Computed values

| crystal | symmetry | system | theory | volume per atom [Å³/atom] | expt. |
|---|---|---|---|---|---|
| V₀.₇₅Ge₀.₂₅O₂ | Pmma | chemically disordered alloy | r²SCAN+U | 9.7 | - |
| Bi₄Hf₁₂NaRu₁₀ | P4/mmm | - | r2SCAN | 20.1 | - |
| CuHfZn₆ | P4/mmm | - | r²SCAN+rVV10 | 14.3 | - |
| LaMn2Rh3 | P6/mmm | - | r2SCAN | 17.6 | - |
| PdCuGa | P3m1 | - | r2SCAN | 13.6 | - |
| Al₄Co₄Ir₂NiPtTi₄ | I-42m | +2% uniaxial strain along [001] | CHGNet 0.3.0 (machine-learned potential) | 13.5 | - |
| Sr3GaSb3 | P21/c | - | r²SCAN+rVV10 | 33.6 | volume = 33.64 Å³/atom (diffraction) |
| Al₂GeMg₂Te₃ | P2₁ | - | HSE06 | 30.1 | - |
| La3Mn4Sn4 | Immm | - | r2SCAN | 24.8 | - |
| GaI₄Na₃ | I4/mmm | -1.5% uniaxial strain along [110] | PET-OMat-S (machine-learned potential) | 35.3 | - |
| breyite (CaO₃Si) | P-1 | - | r2SCAN | 12.5 | volume = 12.56 Å³/atom (diffraction) |
| LaPt2Au3 | Imm2 | - | r2SCAN | 19.4 | - |
| Ba₂O₈Pt₃ | R-3m | - | HSE06 | 15.4 | - |
| Al₂KNaPo₃Te | C2 | - | LDA | 30.5 | - |
| As₂Ba₂O₈Pb | R-3m | - | r2SCAN | 15.4 | - |
| zinc-blende InSb | F-43m | +1.6% biaxial strain in the (110) plane | r2SCAN | 36.0 | unstrained InSb (F-43m): volume = 34.12 Å³/atom (diffraction) |
| C₆SiSn₅ | Cm | - | PBEsol | 15.2 | - |
| S₆Ta₂W | C2/m | - | r²SCAN+rVV10 | 19.5 | - |
| MnNbO₆Sr₂ | Fm-3m | - | PET-OMat-S (machine-learned potential) | 13.0 | - |
| TlAlSb2 | I-42d | - | HSE06+D3 | 31.2 | - |
| AgMgZn | I4mm | - | PET-OMAD-S (machine-learned potential) | 16.5 | - |
| AsPd₅ | C2/m | - | r2SCAN | 15.1 | AsPd5 (C2): volume = 14.81 Å³/atom (diffraction) |
| BaLi₂PSb | I4mm | - | SOGGA | 22.3 | - |
| TaW2B6 | R-3m | -1% uniaxial strain along [11-20] | r²SCAN+SOC | 8.9 | - |
| NaNiP₂Re | I-4m2 | - | r2SCAN | 17.4 | - |
| Dy₂LiNbO₆ | R3 | - | r2SCAN | 12.7 | - |
| Rb3AgU2Se6 | C2/m | - | r²SCAN+rVV10 | 30.3 | - |
| Ga₄LiO₈V | C2/m | - | r²SCAN+U | 9.9 | - |
| F₇MnNaV | Cc | - | r²SCAN+U | 15.3 | - |
| NV₃ | P6₃22 | - | MACE-MPA-0 (machine-learned potential) | 11.7 | - |
| Bi₂KOP₂Rb | I4mm | - | r2SCAN | 27.6 | - |
| Sr2Mo2N5 | Pmm2 | - | r2SCAN | 15.4 | - |